Simulation summary

ZrCuSiAs-type ZnLaAsO (space group P4/nmm, no. 129) was studied in r²SCAN, where its volume per atom equals 19 Å³/atom. Ca3CdO4 (space group Pm-3m) was studied in PBEsol, where its volume per atom equals 13 Å³/atom. MnPoO3 (space group Pnma, no. 62) was studied in r²SCAN+U, where its ρ_calc equals 7.90 g/cm³ and its decomposition energy (negative if stable) equals 36 meV atom⁻¹. LiTaO2 (lithium tantalum oxide) (space group P63/mmc, no. 194) was studied in r²SCAN, where its κL (avg., isotopically pure, 300 K, r2SCAN-BTE) equals 27.35 W/(m K) and its four-phonon contribution to the total scattering rate of heat-carrying phonons at 300 K (BTE, r2SCAN) equals 10 %. Within PBEsol, fluorite-type SrCl2 (space group Fm-3m, no. 225) (-3% uniaxial deformation along [111]) is found to have a wavenumber of the lowest-lying optical phonon at the Brillouin zone centre (negative if imaginary) of 137.7 1/cm, a directionally averaged lattice thermal conductivity κL at 300 K of 2.712 W/(m K), a phonon thermal conductivity perpendicular to the c-axis at 300 K of 2.600 W/(m K), a c-axis lattice thermal conductivity at 300 K of 2.936 W/(m K) and a mean κ_lat of the monoisotopic crystal at T = 300 K of 2.730 W/(m K). Measurements on unstrained SrCl2 (Fm-3m) find a thermal conductivity of 2.3 W/(m K) (300 K). Within r²SCAN+D4, AlGeTe3 (space group P-3m1, no. 164) is found to have a ρ_calc of 5.23 g/cm³, a decomposition energy (negative if stable) of 116 meV atom⁻¹ and a total DOS at the Fermi energy of 0.36 per eV per atom. Within MACE-MPA-0 (machine-learned potential), YAlN2 (yttrium aluminum nitride) (space group P3m1, no. 156) is found to have an elastic stiffness constant C44 of 20.41 GPa, a ν_VRH of 0.385, a vL (polycrystal) of 6.334 km/s, a transverse wave speed cT in a polycrystalline solid of 2.739 km/s and a Debye temperature (elastic) of 378.2 K. MnAlSi (manganese aluminum silicide) (space group F222, no. 22) was studied in PBE, where its volume per atom equals 12 Å³/atom. hcp Li (space group P63/mmc, no. 194) was studied in PBEsol, where its density of electronic states g(E) within roughly 0.2 eV on either side of the Fermi level equals 0.492 states/eV per atom, its Fermi-surface average of vF equals 7.659 10⁵ m/s, its free-carrier plasma energy averaged over all directions equals 6.519 eV, its ωp (basal plane) equals 6.517 eV, its unscreened plasma frequency along c equals 6.523 eV and its orientationally averaged ρλ figure of merit equals 9.666 10⁻¹⁶ Ω m². In the lab, Li (Im-3m) shows a plasma energy of 6.4 eV (Drude fit to optical data) and a plasma energy of 6.4 eV (by fitting optical data). Within PBEsol, La3Hf2N6 (lanthanum hafnium nitride) (space group I4/mmm, no. 139) is found to have a volume per atom of 16 Å³/atom. Within PBE, TiReB (titanium rhenium boride) (space group Cmcm, no. 63) is found to have a volume per atom of 12 Å³/atom. Within PBEsol, at 300 K with vibrations, PaAs2 (space group P4/nmm) is found to have a PBEsol volume at 300 K including vibrational effects of 21.24 Å³/atom. Experiment gives it a volume of 21.33 Å³/atom (diffraction). Tc2Al2Ge (technetium aluminum germanide) (space group P3m1, no. 156) was studied in r²SCAN, where its volume per atom equals 16 Å³/atom. Within r²SCAN+rVV10, Fe3Ru2F15 (iron ruthenium fluoride) (space group P-1, no. 2) is found to have a volume per atom of 12 Å³/atom. Within PET-OMAD-S+D3(BJ) (machine-learned potential), an ultrathin sheet of Hf3SSe5 (space group Cm, no. 8) (2L) is found to have a cleaving energy of 0.7 J/m2. Ni4CuSn5 (space group P4/m) was studied in SevenNet-0 (machine-learned potential), where its volume per atom equals 17 Å³/atom.